Within hybrid DFT (HSE06), AlCoMn2 [F-43m] (+1.5% shear strain between [110] and [001]) (remark: doubtful: the run may have ended in a false, metastable or unconverged electronic or spin state) is found to have a magnetization M of 2.12 Bohr magnetons per atom. In the lab, unstrained AlCoMn2 (F-43m) shows a saturation moment per atom of 0.4875 μB (polycrystal, 5 K, SQUID).

Within hybrid DFT (HSE06), Ir2FeCr [Pmmm] (+3% biaxial strain in the (001) plane) is found to have a calculated bandgap energy of 0.00 eV.

Sn6AuTi10 [P-31m] was studied in DFT (r2SCAN), where its DOS(EF) (with SOC) equals 0.56 per eV per atom.

Within DFT (r2SCAN), Pt3GaB [P21/m] is found to have a volume-normalised absorption cross-section of a small spherical particle in water over 400–700 nm of 15 μm²/μm³ and a volume-normalised absorption cross-section of a small spherical particle in water over 700–1350 nm of 5.5 μm²/μm³.